HSE06 run on BiInTe (space group P-3m1) finished: cell volume per atom = 37.8 Å³/atom
r²SCAN+U run on Li2PuTiF8 (space group I-4) finished: cell volume per atom = 11.6 Å³/atom
r2SCAN run on Hf2InC MAX phase (space group P63/mmc) finished: cell volume per atom = 17.6 Å³/atom
r2SCAN run on HfNbMo2N4 (space group P-3m1), P-3m1-ordered, unlike-pair fraction 33% finished: cell volume per atom = 10.6 Å³/atom
HISS run on AlTe (space group I4/mcm) finished: cell volume per atom = 28.3 Å³/atom
CHGNet 0.3.0 (machine-learned potential) run on Pb2Sb2O4BrCl (space group Amm2), uniaxial strain ∥ [001]: -1.6% (remark: doubtful: it relaxed to a cell whose proportions differ from the given one's by over 8%) finished: cell volume per atom = 20.9 Å³/atom
LDA run on MoNi7 (space group P-6m2), (0001) plane strained biaxially by +1% finished: cell volume per atom = 10.7 Å³/atom
LDA run on 1T-TiTe2 (space group P-3m1) finished: cell volume per atom = 24.4 Å³/atom; vs measured: volume 26.76 Å³/atom (diffraction)
SCAN+rVV10 run on CuAl2-type FeSn2, (001) plane strained biaxially by -2.4% (remark: doubtful) finished: cell volume per atom = 18.1 Å³/atom; vs measured: unstrained FeSn2 (I4/mcm): volume 18.92 Å³/atom (295 K, diffraction)
HISS run on Ra4SO3 (space group C2/m) finished: cell volume per atom = 27.1 Å³/atom
r2SCAN run on Ti8CrBi2 (space group Immm) finished: cell volume per atom = 18.1 Å³/atom
r²SCAN+D3(BJ) run on Cs2GaScO4 (space group P2/m) finished: cell volume per atom = 15.3 Å³/atom
PBEsol run on Cu4ZnPb (space group P-1) finished: cell volume per atom = 14.4 Å³/atom
MS0 run on Sr3SnSe4 (space group Pm-3m) finished: cell volume per atom = 30.4 Å³/atom
PBE run on L10 FePt finished: cell volume per atom = 14.0 Å³/atom; vs measured: volume 13.70 Å³/atom (diffraction)
r2SCAN run on Ni2VGa (space group P4/mmm) finished: cell volume per atom = 12.0 Å³/atom; vs measured: Ni2VGa (Fm-3m): volume 12.23 Å³/atom (diffraction)
r2SCAN run on Ba3Sr3Zn2CdSn3 (space group Imm2) finished: cell volume per atom = 34.6 Å³/atom
r²SCAN+U run on AgCoO3 (space group P-1) finished: cell volume per atom = 10.6 Å³/atom
PET-OMat-S (machine-learned potential) run on Pt2NiAl3 (space group P4/mmm) finished: cell volume per atom = 13.8 Å³/atom
r2SCAN run on Hf2GaAl6 (space group C2/m) finished: cell volume per atom = 17.2 Å³/atom
r2SCAN run on AlGeO3 (space group P-31m), pressurized to 10 GPa finished: cell volume per atom = 11.0 Å³/atom
PBEsol run on Ca2RuPtO6 (space group C2/m) finished: cell volume per atom = 11.1 Å³/atom
r2SCAN run on TlAgMg2S4 (space group I-42m) finished: cell volume per atom = 24.1 Å³/atom
r²SCAN+U run on Ba2ZnFe2F14 (space group Pc) finished: cell volume per atom = 13.7 Å³/atom